## CaYAu4 (Amm2)
r2SCAN results
calculated bandgap energy: 0.00 eV

## rhombohedral NaErSe₂ (No. 166), temp. 300 K
r2SCAN results
median mean free path of heat-carrying phonons: 17 nm
median group velocity vg of the heat carriers: 1.7 km/s
median lifetime of heat-carrying phonons: 11 ps

## orthorhombic Li₃La₃Pd₂PtSi₃ (No. 44), using the Li₃Sc₃Pd₂PtSi₃ cell parameters
AM05 results
remark: doubtful
electron band mass: 0.61 m0

## Ni(001) on a CaSnO₃(001) (orthorhombic perovskite type) substrate
r2SCAN+rVV10 results
remark: this method failed a lab check: a work of adhesion's change between two substrates
W_sep: 2.18 J/m2
work of adhesion (lesser of the work of separation and twice the metal surface energy): 2.18 J/m2
contact angle: 105 °

## tetragonal AgZnGaAl₂ (No. 107)
LDA results
D(E) averaged from about 0.2 eV below to about 0.2 eV above EF: 0.265 states/eV per atom

## triclinic Ag₃Hf₂F₁₄ (No. 2)
r2SCAN results
electron band mass: 4.50 m0

## SeO2 (P21)
HSE06+D3(BJ) results
remark: doubtful: it includes the strain energy of another functional's geometry
ΔHf: -0.65 eV atom⁻¹
measured: SeO2 (P42/mbc): formation enthalpy = -56.36 kcal/mol (291 K)

## rhombohedral Au₂Bi₂Sb (No. 166)
r2SCAN+rVV10 results
real dielectric function ε1(633 nm): -35
imaginary part of the dielectric function at 633 nm: 19

## rhombohedral Ti₆MnC₆N (No. 148)
r2SCAN results
bulk elastic modulus: 263 GPa

## monoclinic VN₂F₄ (No. 10)
r2SCAN+U+rVV10 results
hole effective mass along b: 2.9 m0

## cubic MnIrCoGe (No. 216), at 3 GPa
PET-OMat-S (machine-learned potential) results
remark: without LO-TO splitting
highest optical phonon frequency at Γ: 248 cm⁻¹

## tetragonal CaBiO₂I (No. 107)
r2SCAN results
calculated direct band gap: 2.734 eV

## wurtzite GaN (P63mc), Sc on Ga's site next to a vacancy of N
HSE06 results
magnetic moment (q = +3): 0 Bohr magnetons
magnetic moment (q = +2): 1 Bohr magnetons
magnetic moment (q = +1): 0 Bohr magnetons
magnetic moment (q = 0): 1 Bohr magnetons

## monoclinic CrPSe₂S₂ (No. 12), temp. 600 K
r2SCAN+rVV10 results
κL along a: 5.9 W/(m K)
κL along b: 4.1 W/(m K)
c-axis lattice thermal conductivity: 0.82 W/(m K)

## monoclinic ZrO₂ (No. 14), V_Zr-mediated Sr_Zr diffusion, net charge -6
HSE06 results
remark: The guest and the vacancy have formal charges of one sign, so they may repel, and be kept together only by the definition
migration barrier height along [0 1 0]: 2.99 eV
maximum saddle-point energy of jumps in which the solute moves: 2.18 eV

## monoclinic K₃Ca(PO₄)₂ (No. 12)
r2SCAN results
E_hull: 32 meV/atom
cohesive energy (E_coh): 4.99 eV atom⁻¹
crystal density: 2.79 g/cm³

## CuSn₂, film, in (001) orientation,, roughly 12 Å in thickness, outermost Sn sites occupied by In
HSE12 results
electron work function: 4.26 eV

## BaTa2O6 (C2/m)
r2SCAN results
remark: without LO-TO splitting
highest optical phonon frequency at Γ: 850 cm⁻¹

## cubic YRh₂Ga (No. 225)
r2SCAN results
stiffness coefficient c11: 235 GPa
stiffness coefficient c12: 111 GPa
stiffness coefficient c44: 47.5 GPa

## hexagonal Fe₃Sn (No. 194)
PBEsol results
cell volume per atom: 13.2 Å³ per atom
measured: volume = 13.98 Å³/atom (diffraction)

## monoclinic SrCuInS₃ (No. 11), strontium monovacancy, under the most favorable growth conditions for the defect
r2SCAN with HSE06 band edges results
remark: further charges may be stable
defect formation energy at the valence band maximum (q = -2): 1.51 eV

## PbPd3O6 (Cmmm)
r2SCAN results
crystal density: 8.42 g/cm³
decomposition energy ΔEd (compound minus competing phases): 24 meV/atom
cohesive energy (E_coh): 3.89 eV atom⁻¹
DOS at EF: 0.59 per eV per atom

## Sc4SeS2 (R-3m)
r2SCAN results
position of the reflectivity dip: 420 nm
reflectance at the dip: 24 %

## HfTa3Mn3Fe4Zn (P3m1), double counting: fixed, bands: pbesol, kelvin: 600
PBEsol+DMFT at 600 K with a fixed double counting, paramagnetic results
band gap of the paramagnetic state from DMFT: 0.0 eV
correlation-induced mass enhancement calculated with DMFT: 1.92
Sommerfeld constant per formula unit calculated within DMFT: 87.1 mJ/(mol K²)
largest long-lived local moment along one axis in paramagnetic DMFT: 0.86 Bohr magnetons
largest unscreened (instantaneous) local moment along one axis within DMFT: 2.20 Bohr magnetons